{"formula": "NaTlSnBr6", "sg": "P-31c", "xc": "r2SCAN+rVV10", "E above hull [meV/atom]": 50, "cohesive energy per atom [eV/atom]": 2.77, "density ρ [g cm⁻³]": 4.47, "formation enthalpy with spin-orbit coupling [eV/atom]": -0.989}
{"formula": "Cu2InAlTe4", "sg": "I-42m", "case": "Cu on In's site", "xc": "r2SCAN+rVV10 with HSE06 band edges", "remark": "further charges may be stable", "unpaired-electron count n_unp at a net charge of 0": 2, "unpaired-electron count n_unp at a net charge of -2": 0.00}
{"formula": "3R graphite (carbon)", "xc": "r2SCAN+rVV10", "K_0 [GPa]": 164, "measured": "C (diamond, Fd-3m): bulk modulus = 442 GPa"}
{"formula": "Zn2PdO4", "sg": "Imma", "case": "mobile electrons", "xc": "HSE06 + spin-orbit coupling", "maximum PF/τ at 300 K with a Seebeck coefficient of at least 100 μV/K in magnitude [×10¹⁰ W/(m K² s)]": 11}
{"formula": "LaTa3O9", "sg": "Pnma", "case": "Ta_{i}", "xc": "r2SCAN with HSE06 band edges", "remark": "further charges may be stable", "ZPL position for hole capture by a center of charge +3 [eV]": 2.74, "d_FC (hole capture, initial charge state +3) [eV]": 0.88, "mean phonon energy E_ph for capture of a hole by the +3 charge state [meV]": 59, "lower bound on the HR factor for hole capture at charge +3": 14.9, "crossing-point barrier for nonradiative multiphonon hole capture by the center in charge state +3 [eV]": 0.99, "peak photon energy emitted if hole capture by the +3 charge state is radiative [eV]": 1.86}
{"formula": "BiMgVO5", "sg": "P2_1/c", "case": "v_{Bi}", "xc": "r2SCAN with HSE06 band edges", "remark": "further charges may be stable", "charge-state transition level (+/2+) referenced to the VBM [eV]": 0.95, "charge-state transition level (+/2+) under the CBM [eV]": 3.44, "charge-state transition level (0/+) referenced to the VBM [eV]": 1.20, "charge-state transition level (0/+) under the CBM [eV]": 3.20, "charge-state transition level (2-/0) referenced to the VBM [eV]": 1.54, "charge-state transition level (2-/0) under the CBM [eV]": 2.86}
{"formula": "BaLa2YRu", "sg": "P4/mmm", "xc": "r²SCAN", "per-atom electron population of the occupied Y(4d) states": 1.8, "occupied Y 4d band center relative to the Fermi level [eV]": -1.37, "per-atom electron population of the occupied Ru(4d) states": 7.5, "occupied Ru 4d band center relative to the Fermi level [eV]": -2.28}
{"formula": "Sc3Rh2Pt", "sg": "P4/mmm", "xc": "SevenNet-0 (machine-learned potential)", "K_0 [GPa]": 155}
{"formula": "vulcanite copper monotelluride", "sg": "Pmmn", "xc": "PBE+D3", "formation enthalpy [eV/atom]": -0.01, "measured": "formation enthalpy = -0.1223 eV/atom (powder, 298 K, emf)"}
{"formula": "B2 LaCd", "xc": "r²SCAN", "unscreened Drude plasma energy [eV]": 4.22, "lowest plasmon excitation energy [eV]": 8.61, "Q_LSP (−ε′/ε″) at 633 nm": 0.24, "solar absorptance at zero transmittance [%]": 40, "visible light transmittance of a 10 nm film [%]": 26, "average interband ε₂ between 800 and 2500 nm": 31}
{"formula": "MgNbGa2", "sg": "P4/mmm", "xc": "TASK", "DOS near E_F (about ±0.2 eV) [states/eV per atom]": 0.398, "average electron speed at the Fermi level [10⁵ m/s]": 6.582}
{"formula": "CaPd4P2", "sg": "P4_2/mnm", "xc": "r²SCAN", "principal EFG component V_zz at the Ca site [×10²¹ V/m²]": -1.91, "η_Q(Ca)": 0.62, "size of the Ca NMR quadrupolar coupling C_Q [MHz]": 1.88, "position of the highest-frequency peak in the calcium NQR spectrum [MHz]": 0.387, "principal EFG component V_zz at the P site [×10²¹ V/m²]": -1.49, "η_Q(P)": 0.62}
{"formula": "KLiBeF4", "sg": "P6_3", "xc": "r²SCAN", "principal EFG component V_zz at the K site [×10²¹ V/m²]": -1.85, "η_Q(K)": 0.00, "size of the K NMR quadrupolar coupling C_Q [MHz]": 2.70, "position of the highest-frequency peak in the potassium NQR spectrum [MHz]": 1.35, "principal EFG component V_zz at the Li site [×10²¹ V/m²]": 0.054, "η_Q(Li)": 0.00}
{"formula": "Li4RhZrO6", "sg": "C2", "xc": "r²SCAN", "distance between the nearest rhodium and oxygen atoms [angstrom]": 2.00, "distance between the nearest lithium and oxygen atoms [angstrom]": 2.02, "distance between the nearest zirconium and oxygen atoms [angstrom]": 2.09}
{"formula": "bismuth niobate", "sg": "Pnna", "xc": "r²SCAN", "rms vibrational amplitude of Bi in the a direction at 298 K [angstrom]": 0.088, "Bi rms displacement from equilibrium along b, ⟨u_b²⟩^(1/2), at 298 K [angstrom]": 0.092, "root-mean-square displacement of bismuth along the c axis at 298 K [angstrom]": 0.079, "rms vibrational amplitude of Nb in the a direction at 298 K [angstrom]": 0.064, "Nb rms displacement from equilibrium along b, ⟨u_b²⟩^(1/2), at 298 K [angstrom]": 0.067, "root-mean-square displacement of niobium along the c axis at 298 K [angstrom]": 0.072}
{"formula": "TiTa3V2N6", "sg": "R32", "xc": "optB86b-vdW", "average volume per atom [Å³ per atom]": 9.8}